{"compound": "rock-salt neodymium antimonide", "system": "hole transport", "method": "r2SCAN+SOC", "remark": "The undoped crystal's own electrons and holes change the coefficient by 10 μV/K or more up to 10²¹ per cm³ at 300 K, up to 10²¹ at 600 K and up to 10²¹ at 900 K, and the second set's often at heavier doping and lower temperature too. Those values, of which some even have their sign reversed, hang on the overlap, and on giving electrons and holes the same relaxation time. r2SCAN can close a real gap. In the DFT code and without spin-orbit coupling, HSE06 gives these bands no gap", "maximum S²σ/τ at 300 K [×10¹⁰ W/(m K² s)]": 0.61, "maximum S²σ/τ at 600 K [×10¹⁰ W/(m K² s)]": 3.6, "maximum S²σ/τ at 900 K [×10¹⁰ W/(m K² s)]": 8.1}
{"compound": "Cr2NiPt5", "space_group": "I4/mmm", "method": "r2SCAN+rVV10", "near-Fermi-level density of states (DOS, window half-width ≈ 0.2 eV) [states/eV per atom]": 0.896, "spin polarization near the Fermi level [%]": 32.34, "largest atomic spin magnetic moment [Bohr magnetons]": 3.094}
{"compound": "Cu3Bi3Te5Se", "space_group": "Cm", "method": "r2SCAN", "average nearest-neighbor distance [Å]": 2.692, "c [Å]": 7.322, "conventional unit-cell parameter β [degrees]": 93.69, "average nearest-neighbor distance at the 6-coordinate Cu site [Å]": 2.907}
{"compound": "Y3Ir2", "space_group": "P-3m1", "method": "r2SCAN", "reflectance at a wavelength of 450 nm [%]": 49, "reflectance at a wavelength of 550 nm [%]": 51, "reflectance at a wavelength of 633 nm [%]": 48, "reflectance at a wavelength of 650 nm [%]": 48}
{"compound": "TiTa3Mn8", "space_group": "P3m1", "method": "r2SCAN", "compression modulus [GPa]": 106}
{"compound": "C8H24Br3N4O4Pd", "space_group": "C2", "lab value": "volume 9.51 Å³/atom (223 K, diffraction)", "method": "r2SCAN+rVV10", "atomic volume [Å^3/atom]": 9.3}
{"compound": "In3Al2N4As", "space_group": "R3m", "system": "-3% biaxial strain in the (10-10) plane", "method": "PBEsol", "remark": "without LO-TO splitting", "top zone-centre optical mode [1/cm]": 753}
{"compound": "YSc2Ga2", "space_group": "P4/mbm", "method": "r2SCAN", "avg. spin mag. moment per Y (own + induced) [Bohr magnetons]": 0.14}
{"compound": "Bi3SeS3", "space_group": "P21/m", "system": "tellurium substitutional on selenium (Te_Se), 1 in 4", "method": "r2SCAN", "near-Fermi-level density of states (DOS, window half-width ≈ 0.4 eV) [states/eV per atom]": 0.238}
{"compound": "wurtzite magnesium telluride", "space_group": "P63mc", "lab value": "volume 32.42 Å³/atom (diffraction)", "method": "r2SCAN+D3", "atomic volume [Å^3/atom]": 33.2}
{"compound": "CaMg2SbAs", "space_group": "P3m1", "system": "at 300 K", "method": "r2SCAN+rVV10", "wavenumber below which modes carry 50% of the heat in a polycrystal with 100 nm grains [1/cm]": 70, "wavenumber below which modes carry 90% of the heat in a polycrystal with 100 nm grains [1/cm]": 133}
{"compound": "CeCu3Cl8", "space_group": "C2/m", "method": "r2SCAN+rVV10", "net magnetization [T]": 0.042, "electron spin polarisation at ε_F [%]": -100}
{"compound": "Pt (111)/PtSe2 monolayer contact", "method": "r2SCAN+rVV10", "unrelaxed separation energy per unit area [J/m2]": 1.49, "vertical separation d_z at the interface [Å]": 2.30, "contact work function [eV]": 5.83, "vacuum level (VL) shift due to the added sheet [eV]": -0.699}
{"compound": "C10H12FeN6O2PdS4", "space_group": "P-1", "method": "r2SCAN+rVV10", "antiferromagnetic ordering temperature [K]": 16, "magnetic ordering temperature in the mean-field approximation [K]": 40, "Weiss temperature θ_W [K]": -40, "spin wave (SW) bandwidth W_SW [meV]": 5.2}
{"compound": "delta1-lithium zinc phosphate", "method": "r2SCAN", "remark": "signs depend on the cell's orientation", "frequency-doubling coefficient d32 [pm/V]": 0.72, "frequency-doubling coefficient d31 [pm/V]": -0.63, "frequency-doubling coefficient d33 [pm/V]": -0.03}
{"compound": "InSnS3", "space_group": "P-31m", "method": "r2SCAN+rVV10", "principal component of the electric field gradient at the sulfur site [×10²¹ V/m²]": 10.6, "η_Q(S)": 0.20, "abs(C_Q) for S [MHz]": 17.8, "highest-frequency S NQR line [MHz]": 8.95}